Simulation summary

[PBEsol] ordered InSb0.75As0.25 (space group P-43m): linear CTE α_avg (300 K) = 5.349 ×10⁻⁶ K⁻¹, thermodynamic Grüneisen parameter γ_th at room temperature = 0.598, isobaric heat capacity at room temperature = 48.34 J/(mol K), entropy at 298.15 K = 86.50 J/(mol K)
[harmonic phonons (r²SCAN+U, with PBEsol+U's Born charges)] clinopyroxene CaCoSi2O6: lattice vibrational entropy at 298 K from r²SCAN+U harmonic phonons = 156 J/(mol K), wavenumber of the softest cell-doubling mode from r²SCAN+U (negative when imaginary) = 77 cm-1, ω_upper/ω_lower of the lowest-lying phonon gap (r2SCAN+U, 1 if none) = 1.07, ω_max(Γ) (r2SCAN+U, no LO-TO splitting) = 1049 cm-1, largest imaginary phonon frequency (r2SCAN+U, reported as negative, 0 if none) = 0 cm-1, lowest optical phonon frequency at Γ from r2SCAN+U (negative if imaginary) = 109 cm-1
[a learned potential, quasi-harmonic to first order, at constant pressure, on a structure that the potential relaxed and DFT didn't] PrNi2As2 (space group I4/mmm): constant-pressure heat capacity at room temperature from a machine-learning potential = 121.5 J/(mol K)
[PBEsol] ordered Li2Te0.25S0.75 (space group Pm-3m): mean electronic dielectric constant ε_∞ = 4.299, linear CTE α_avg (300 K) = 24.38 ×10⁻⁶ K⁻¹, thermodynamic Grüneisen parameter γ_th at room temperature = 1.292, isobaric heat capacity at room temperature = 65.88 J/(mol K), entropy at 298.15 K = 68.10 J/(mol K), long-wavelength index of refraction (isotropic average) = 2.073
[PBEsol] TaHfC2 (space group P-3m1): lowest optical phonon frequency at Γ (imaginary shown as negative) = 47.62 cm-1, linear CTE α_avg (300 K) = 5.779 ×10⁻⁶ K⁻¹, linear thermal expansion coefficient perpendicular to the c axis at room temperature = 4.978 ×10⁻⁶ K⁻¹, CTE ∥ c at room temperature = 7.382 ×10⁻⁶ K⁻¹, thermodynamic Grüneisen parameter γ_th at room temperature = 1.717, isobaric heat capacity at room temperature = 79.76 J/(mol K) [experimental value: TaHfC2 (alloy, Fm-3m): linear thermal expansion coefficient = 7.41 10⁻⁶/K (95.7% dense, 298 to 2273 K)]
[a learned potential, harmonic, at constant volume, on a structure that the potential relaxed and DFT didn't] Ho5O7Cl (space group R-3m): lattice specific heat C_v at 298 K (harmonic phonons, ML potential) = 268 J/(mol K)
[PET-OMAD-S (machine-learned potential)] LiCu2Si (space group Fm-3m): lowest optical phonon frequency at Γ (imaginary shown as negative) = 130.9 cm-1, linear CTE α_avg (300 K) = 19.83 ×10⁻⁶ K⁻¹, thermodynamic Grüneisen parameter γ_th at room temperature = 2.036, isobaric heat capacity at room temperature = 90.52 J/(mol K), entropy at 298.15 K = 111.12 J/(mol K)
[PBEsol] D022 VAl3: entropy at 298.15 K = 83.08 J/(mol K)
[a learned potential, harmonic, at constant volume, on a structure that the potential relaxed and DFT didn't] BiB3S6 (space group Cc): lattice specific heat C_v at 298 K (harmonic phonons, ML potential) = 187 J/(mol K)
[a learned potential, harmonic, at constant volume, on a structure that the potential relaxed and DFT didn't] TlInSe2 (space group P2/m): lattice specific heat C_v at 298 K (harmonic phonons, ML potential) = 97.6 J/(mol K)
[a learned potential, quasi-harmonic to first order, at constant pressure, on a structure that the potential relaxed and DFT didn't] ZrCu2 (space group P6/mmm): constant-pressure heat capacity at room temperature from a machine-learning potential = 73.5 J/(mol K)
[PBE] CsCaH3 (space group Pm-3m): lowest optical phonon frequency at Γ (imaginary shown as negative) = 110.0 cm-1, linear CTE α_avg (300 K) = 18.81 ×10⁻⁶ K⁻¹, thermodynamic Grüneisen parameter γ_th at room temperature = 0.946, isobaric heat capacity at room temperature = 84.55 J/(mol K), entropy at 298.15 K = 108.75 J/(mol K)